The measured first ionization potential of manganese (Mn) is 717 kJ/mol.

What is the first ionization potential of iron (Fe)? It is 762 kJ/mol.